- tetragonal CoCu<sub>5</sub>Ni<sub>2</sub> (#139): PBEsol net moment 0.2 μB per atom
- tetragonal CaMnRuGe<sub>2</sub> (#119), spins parallel: PBEsol net moment 0.5 μB per atom
- orthorhombic GdIrCu (#74): r2SCAN net moment 2.4 μB per atom
- rhombohedral Na<sub>3</sub>USb<sub>3</sub>Se<sub>8</sub> (#166): r²SCAN+rVV10 net moment 0.0 μB per atom
- tetragonal MnIr<sub>2</sub>Al<sub>3</sub> (#123), -3.6% biaxial strain in the (110) plane: r2SCAN net moment 0.4 μB per atom
- CdZr6N4 (Cmcm): r2SCAN net moment 0.0 μB per atom
- tetragonal Ti<sub>2</sub>TaVN<sub>6</sub> (#115): r2SCAN net moment 0.0 μB per atom
- BaSnS3 (Pnma): HSE06 net moment 0.0 μB per atom
- tetragonal Zr<sub>2</sub>Ag (#139): r²SCAN+rVV10 net moment 0.0 μB per atom
- monoclinic CaScPu<sub>2</sub>O<sub>8</sub> (#3): r²SCAN+U net moment 0.4 μB per atom
- monoclinic Zr<sub>2</sub>VTe<sub>4</sub> (#12): r²SCAN+rVV10 net moment 0.0 μB per atom
- triple perovskite Ba<sub>3</sub>NiNb<sub>2</sub>O<sub>9</sub>, -2.25% uniaxial strain along [11-20]: LC-ωPBE net moment 0.1 μB per atom [lab value: unstrained Ba3NiNb2O9 (P-3m1): saturation moment per atom = 0.1467 μB (polycrystal, in a saturating field, 1.4 K, high-field DC magnetization)]
- hexagonal LiFe<sub>6</sub>Ge<sub>6</sub> (#191): r2SCAN net moment 0.0 μB per atom
- Fe3Co2Ni7 (C2): LDA net moment 1.2 μB per atom
- monoclinic Sr<sub>3</sub>LaCuMn<sub>2</sub>O<sub>9</sub> (#8): r²SCAN+U (remark: the magnetic order is undecided) net moment 0.5 μB per atom
- Fe2TeO6 (P42/mnm): r2SCAN net moment 1.1 μB per atom